{"formula": "TaRu2Si (tantalum ruthenium silicide)", "sg": "#123", "xc": "PBEsol", "remark": "without LO-TO splitting", "highest optical phonon frequency at Γ [cm^-1]": 363}
{"formula": "ordered GaSe0.5S0.5", "sg": "#156", "case": "uniaxially strained by +0.5% along [1-100]", "xc": "r²SCAN+D3(BJ)", "remark": "without LO-TO splitting", "highest optical phonon frequency at Γ [cm^-1]": 342, "measured": "unstrained GaSe0.5S0.5 (alloy, layered hexagonal, P63/mmc): highest zone-centre phonon = 340 cm⁻¹ (Raman spectroscopy)"}
{"formula": "CaCuRuSi2 (calcium copper ruthenium silicide)", "sg": "#119", "xc": "r²SCAN", "remark": "doubtful; without LO-TO splitting", "highest optical phonon frequency at Γ [cm^-1]": 366}
{"formula": "intermetallic Hf2CuPdAl2", "sg": "#12", "xc": "r²SCAN", "remark": "without LO-TO splitting", "highest optical phonon frequency at Γ [cm^-1]": 442}
{"formula": "mohite (Cu2S3Sn)", "case": "at p = 3 GPa", "xc": "PET-MAD-S 1.6 (machine-learned potential)", "remark": "without LO-TO splitting", "highest optical phonon frequency at Γ [cm^-1]": 369}
{"formula": "MgZnW2N4 (magnesium zinc tungsten nitride)", "sg": "#164", "xc": "r²SCAN", "remark": "without LO-TO splitting", "highest optical phonon frequency at Γ [cm^-1]": 787}
{"formula": "SrZr(BO3)2", "sg": "R-3", "xc": "r²SCAN", "remark": "without LO-TO splitting", "highest optical phonon frequency at Γ [cm^-1]": 1245}
{"formula": "Ni2GaS3 (nickel gallium sulfide)", "sg": "#9", "xc": "r²SCAN+U", "remark": "without LO-TO splitting", "highest optical phonon frequency at Γ [cm^-1]": 375}